Calculations on LaIrSn₂ in Immm with r2SCAN yield a states at Fermi level with spin-orbit coupling of 0.40 per eV per atom.
Calculations on rocksalt titanium(III) nitride in Fm3̄m (compare: elements) with PBEsol yield a volume in PBEsol of 9.29 Å³ per atom and a formation energy in PBEsol of -1.920 eV per atom. In the lab, it shows a volume of 9.49 Å³/atom (diffraction) and a formation enthalpy of -336 kJ/mol (NaCl type, 298 K).
With r2SCAN, we obtain for Ca2TaIr4Si3 in P-4m2 a lattice constant a of 4.099 Å, a lattice constant c of 10.41 Å, a density of 10.58 g/cm³ and a mean distance to the nearest neighbour of 2.589 Å.
Calculations on CeTeCl in Pnma with r²SCAN+rVV10 yield a bulk over shear modulus of 1.99, a longitudinal sound speed of 4.13 km/s, a transverse sound speed of 2.26 km/s, a mean sound speed of 2.52 km/s, a Debye temperature of 249 K and a minimum lattice thermal conductivity of 0.53 W/(m K).
Calculations on Y₅As₄Te in C2/m with r²SCAN+rVV10 yield a formation energy of -1.82 eV/atom.
Calculations on cobalt(II) aluminate spinel with r2SCAN yield a largest atomic moment of 2.44 μB, a magnetisation of 0.00 T and a lead of parallel spins over the best other order of -17 meV per magnetic atom. Experimentally, CoAl2O4 (Fd-3m) has an ordered moment of 1.9 μB (spinel, for Co, 3 K, neutron powder diffraction).
Calculations on ordered Hf₀.₈₇₅Zr₀.₁₂₅O₂ in P1 with r2SCAN yield a highest phonon frequency of 789 cm-1, a highest longitudinal phonon frequency at gamma of 789 cm-1, a mean phonon frequency of 368 cm-1, a Debye temperature of the mean phonon frequency of 706 K, a widest phonon gap of 0 cm-1 and a zero point energy of 68.5 meV/atom.
Calculations on P on Si's site in Y2SiO5 in P21/c with DD-RSH-CAM yield a transition level above valence band (+1/-1) of 6.42 eV and a transition level below conduction band (+1/-1) of 1.76 eV.
Calculations on MgCl₂·H₂O in Pnma with HSE06 yield a calculated band gap of 7.07 eV.
With MACE-MPA-0 (machine-learned potential), we obtain for La₂AlSi in Amm2 a lowest optical phonon at the zone centre (negative if imaginary) of 69.80 cm⁻¹.
Calculations on ScAuIn in P6̄2m with r2SCAN yield an elastic constant (C11) of 188 GPa, an elastic constant (C12) of 73.1 GPa, an elastic constant (C13) of 76.3 GPa, an elastic constant (C33) of 127 GPa and an elastic constant (C44) of 67.2 GPa.
With r2SCAN, we obtain for K2Ag2TeO6 in C2/m a sizes of spin moments (with spin-orbit coupling, Ag) of 0.36 μB and a sizes of spin moments (with spin-orbit coupling, O) of 0.14 μB.
Calculations on YIr₂Al₂ in I4/mmm with r2SCAN yield a field gradient Vzz (Y) of 9.18 ×10²¹ V/m², a field gradient's asymmetry (Y) of 0.00, a field gradient Vzz (Al) of -0.25 ×10²¹ V/m², a field gradient's asymmetry (Al) of 0.00, a quadrupole coupling size (Al) of 0.877 MHz and a highest NQR line (Al) of 0.263 MHz.
Calculations on Tl₂Cu₂SnTe₄ in Fmm2 with HSE06 yield a calculated band gap of 0.83 eV.
Calculations on Ge2P2S6 in Pc (at 300 K) with r²SCAN+rVV10 yield a cubic forces at classical thermal displacements percent of harmonic of 16, a four phonon percent of heat carrying phonons scattering of 9 and a tunnelling percent of conductivity of 11.
With r²SCAN+rVV10, we obtain for (ZrO₂)₀.₄₇₅(TiO₂)₀.₃₉₅(Ta₂O₅)₀.₁₃ glass (remark: a learned potential made the glass) a density of 5.662 g/cm³, a Young's modulus of 109 GPa, a mean coordination of the cations of 6.08, a mean bond length of 2.044 Å and a formation energy of -3.37 eV/atom.
Calculations on ZnGa₂SnAs₄ in I4̄2m with r2SCAN yield a formation energy of -0.35 eV/atom.
Calculations on Pt₂VGa in P4/mmm with r2SCAN yield a calculated band gap with spin-orbit coupling of 0.00 eV.
Calculations on amorphous Sb24Si13Te63 with r2SCAN (remark: a learned potential made the glass) yield a static dielectric constant of 27.273.
With r²SCAN+U, we obtain for Mn₂AlO₂F₃ in Pca2₁ a density of 4.07 g/cm³ and an energy above competing phases of 43 meV/atom.
With r²SCAN+rVV10, we obtain for Ba3UZrS6 in R-3c a field gradient Vzz (Ba) of 4.88 ×10²¹ V/m², a field gradient's asymmetry (Ba) of 0.58, a quadrupole coupling size (Ba) of 27.9 MHz, a highest NQR line (Ba) of 14.7 MHz, a field gradient Vzz (Zr) of -9.08 ×10²¹ V/m² and a field gradient's asymmetry (Zr) of 0.00.
Calculations on antifluorite disodium selenide with BLYP yield a formation energy of -1.20 eV/atom. When it is measured, the formation enthalpy is -343.2 kJ/mol.
Calculations on LaScTe₂ in R3̄m with r²SCAN+rVV10 yield a quadrupole coupling size (Sc) of 1.18 MHz, a highest NQR line (Sc) of 0.253 MHz, a field gradient Vzz (Te) of -0.07 ×10²¹ V/m² and a field gradient's asymmetry (Te) of 0.00.
Calculations on Sr₃Cu₄As₄ in P3̄m1 with r2SCAN yield a nearest neighbours (Cu–As) of 2.40 Å and a nearest neighbours (Sr–As) of 3.11 Å.